1. B4 C4 Ta7 (Immm): r2SCAN (remark: metallic, and in good metals electrons carry most of the heat) K/μ 1.49, longitudinal wave velocity 6.61 km s⁻¹, transverse acoustic velocity 3.93 km s⁻¹, Debye-averaged speed of sound 4.36 km s⁻¹, Debye characteristic temperature 587 K, amorphous limit of the lattice thermal conductivity 1.7 W m⁻¹ K⁻¹
2. CdSiP2 (I-42d), As on Si's site: r²SCAN with HSE06 band edges zero-phonon line energy E_ZPL for capture of a hole by the defect with charge 0 1.46 eV, reorganization energy for hole capture by the q = 0 defect 0.20 eV, ⟨ħω⟩ (h⁺ capture, initial q = 0) 39 meV, HR factor S, lower limit (h⁺ capture, charge state 0) 5.2, classical barrier height Eb for nonradiative h⁺ capture at q = 0 1.92 eV, emission peak energy for radiative hole capture in charge state 0 1.25 eV
3. PdSe2O5 (C2/c), Cl on O's site, site 8f at 0.13 0.23 0.13: HSE06 donor level (0/+1) above Ev 2.02 eV, donor level (0/+1) below Ec 0.83 eV, acceptor level (−1/0) above Ev 2.29 eV, acceptor level (−1/0) below Ec 0.57 eV
4. AgCuInGaTe4 (I-4), electrons: HSE06 + SOC peak relaxation-time-normalized power factor at room temperature 3.1 ×10¹⁰ W/(m K² s), peak relaxation-time-normalized power factor at 600 K 11 ×10¹⁰ W/(m K² s), peak relaxation-time-normalized power factor at 900 K 25 ×10¹⁰ W/(m K² s)
5. Bi8 Se1 Sn1 (R3m): r²SCAN+rVV10 formation energy from the elements -0.07 eV atom⁻¹
6. Ti2PdPtAl2 (P-6m2): r2SCAN PDOS(EF) of titanium 3d orbitals per eV per atom of Ti 0.85, PDOS(EF) of palladium 4d orbitals per eV per atom of Pd 0.18, PDOS(EF) of platinum 5d orbitals per eV per atom of Pt 0.18, PDOS(EF) of aluminum 3p orbitals per eV per atom of Al 0.25
7. Bi1 F6 Rh1 (R-3): r2SCAN electron density-of-states effective mass 2.9 m_e, 300 K effective density of conduction-band states NC 1.3e+20 cm⁻³, energy separation to the next conduction band 0.30 eV, hole eff. mass 3.6 m_e, hole density-of-states effective mass 7.2 m_e, effective density of states for holes at room temperature 4.9e+20 cm⁻³
8. Ag3 In1 (Pmmn), (100) surface, film 7.1 angstroms in thickness: r2SCAN mean nearest-neighbour (NN) spacing 2.941 Å, slab thickness d between the centres of the outermost atoms 5.077 Å, shortest interatomic distance 2.908 Å
9. CaAl2S4 (Pnma): r²SCAN + SOC r2SCAN band gap with spin-orbit coupling 3.36 eV [measured: CaAl2S4 (Fddd): band gap 4.83 eV (single crystal, 13 K, optical absorption)]
10. Ga2 O18 Se6 Sr3 (R-3c): r2SCAN elastic tensor component C11 113 GPa, elastic tensor component C12 44.6 GPa, elastic tensor component C13 40.9 GPa, elastic tensor component C33 61.0 GPa, elastic tensor component C44 33.0 GPa, elastic tensor component C14 8.8 GPa
11. Co1 Os3 Sc2 (R-3m): PBEsol net spin moment 0.06 μ_B/atom
12. Ca2 Cu1 N1 Se1 (P4/mmm): r2SCAN in-plane (ab) hole effective mass 1.5 m_e, c-axis hole mass mh,c 0.57 m_e
13. Mg1 Mo2 Se7 (P1): r²SCAN+rVV10 cell volume per atom 24.4 A^3/atom
14. C12H16Cl2O2 (P21/c): HSE06 calculated smallest direct gap 4.48 eV, calculated Eg^SOC 4.47 eV
15. beta-ZnP2O6: HSE06 calculated energy band gap 6.95 eV
16. In1 Mg6 Pd1 (P4/mmm): r2SCAN formation energy from the elements -0.22 eV atom⁻¹
17. Ta2Zn4N (P-6): PBEsol net spin moment 0.00 μ_B/atom
18. Au2 Na2 S1 Se1 (Amm2): r²SCAN shifted to the HSE06 gap long-wavelength refractive index 2.35, optical dielectric constant 5.51, refractive index n (λ = 589 nm) 2.50, long-wavelength refractive-index anisotropy 0.458, optical anisotropy Δn (589 nm) 0.537, Abbe's number 11
19. Cs1 K1 S3 Zr1 (C2/c), point defect Tb_K: r²SCAN+rVV10 with HSE06 band edges (remark: further charges may be stable) number of unpaired spins in the +2 charge state (4f electrons not counted) 0.00, number of unpaired spins in the +1 charge state (4f electrons not counted) 1
20. glassy Ge42P8Se31Te19: r²SCAN with HSE06's shift (remark: a learned potential made the glass; this method failed a lab check: Tauc gap, between like materials) calculated Tauc gap 0.595 eV
21. P63/mmc Dy(0001) on I41/amd HfSiO4(100): r²SCAN+rVV10 (remark: this method failed a lab check: work of separation) ideal work of separation (W_sep) 1.88 J m-2
22. Cr1 Fe2 Pt1 (P4/mmm): r2SCAN absorption cross section per unit volume of a small sphere in water from 400 to 700 nm 8.8 μm²/μm³, absorption cross section per unit volume of a small sphere in water from 700 to 1350 nm 2.2 μm²/μm³
23. MgAg3Au4 (I4/mmm): r2SCAN formation energy from the elements -0.22 eV atom⁻¹
24. C9H13Cl2N3O (P-1): r²SCAN+rVV10 electric field gradient Vzz at O -12.6 ×10²¹ V/m², η of the EFG at O 0.87, magnitude of CQ(O) 7.78 MHz, highest-frequency O NQR line 2.10 MHz
25. Ag1 Au1 (P4/mmm), superlattice with 3/3 periodicity: SG4 electronic DOS in a window of about ±0.4 eV centered on the Fermi energy 0.283 states/eV per atom
26. Ca1 N1 O2 Ta1 (Pmc21): HSE06 calculated smallest direct gap 2.74 eV, calculated Eg^SOC 2.64 eV, calculated spin-orbit-corrected direct band-gap energy 2.70 eV [measured: Ca1 N1 O2 Ta1 (alloy, Pnma): band gap 2.6 eV; Ca1 N1 O2 Ta1 (orthorhombic perovskite, Pnma): band gap 2.47 eV (powder, UV-vis diffuse reflectance)]
27. Mg1 Pt9 Ti2 (P4/mmm): PBEsol (remark: without LO-TO splitting) top zone-centre optical mode 290 cm^-1
28. S8 Ti1 V2 W1 (Pmm2): vdW-DF2 net spin moment 0.13 μ_B/atom
29. Mg1 Si1 Sr1 (Pnma), point defect Mg_Sr, in the growth environment that most promotes this defect: r²SCAN with HSE06 band edges E_f(q = 0, EF = E_VBM) 0.63 eV
30. Pd1 Ra4 (P2/m): r²SCAN+rVV10 imaginary dielectric function ε2 (interband only) at 3 eV 3.7, imaginary dielectric function ε2 (interband only) at 5 eV 1.5
31. B6 Ba2 O12 Pb1 (R-3c): r2SCAN Fröhlich α (electrons) 5.94, Fröhlich coupling constant α for holes 7.53, average LO phonon energy 43 meV
32. Cu1 Gd1 Rb1 Se3 (Cmcm): r²SCAN+rVV10 average QTAIM charge of Rb 0.81 e, average QTAIM charge of Gd 1.82 e, average QTAIM charge of Cu 0.42 e, average QTAIM charge of Se -1.02 e